Measured properties

Measurements on Li2CaGe (Pmmn, 8 atoms per cell, 295 K, X-ray diffraction) yield a unit cell volume of 171 Å³.

Measurements on GdNiAl4Ge2 (R-3m, hexagonal axes, Z = 3, polycrystal, Guinier powder X-ray diffraction) yield a unit cell volume of 449.8 Å³.

Measurements on C4H7ClCuNO (C2/m, Z = 4, 100 K, diffraction) yield a unit cell volume of 636.1 Å³.

Measurements on UAu2Si2 (tetragonal ThCr2Si2 type, I4/mmm, Z = 2, single crystal, 30 K, single-crystal neutron diffraction) yield a unit cell volume of 181 Å³.

Measurements on In2Mo15Se19 (rhombohedral In2Mo15Se19 type, R-3c, hexagonal axes, Z = 6) yield a unit cell volume of 4724 Å³.

Measurements on Al2O3 (Pna21, Z = 8, diffraction) yield a unit cell volume of 361.3 Å³.

Measurements on CeSO (P4/nmm, Z = 2, synchrotron powder XRD) yield a unit cell volume of 97.4 Å³.

By experiment, one obtains for CaFe4Al8 (I4/mmm, 26 atoms per cell, single crystal, 295 K, single-crystal XRD) a unit cell volume of 391.1 Å³.

By experiment, one obtains for Sm2Fe15Cr2 (alloy, R-3m, hexagonal axes, 57 atoms per cell, powder XRD) a unit cell volume of 784.6 Å³.

By experiment, one obtains for BaOsF6 (R-3, hexagonal axes, Z = 3, single crystal, 100 K, single-crystal X-ray diffraction) a unit cell volume of 338 Å³.

Measurements on H5C6N5 (P-1, 32 atoms per cell, 293 K, diffraction) yield a unit cell volume of 328 Å³.

By experiment, one obtains for LaTl3 (Pm-3m, Z = 1, experimental value quoted from Havinga et al. 1970) a unit cell volume of 110.5 Å³.

Measurements on Ba2CdP4H6O16 (P21/c, Z = 2, diffraction) yield a unit cell volume of 666.4 Å³.

Measurements on Pb3O4 (minium, P42/mbc, 28 atoms per cell) yield a unit cell volume of 510.2 Å³.

By experiment, one obtains for LuSe (NaCl type, Fm-3m, 8 atoms per cell, 298 K) a unit cell volume of 173 Å³.

Measurements on Cs2Se3 (Cmc21, Z = 4, diffraction) yield a unit cell volume of 757.1 Å³.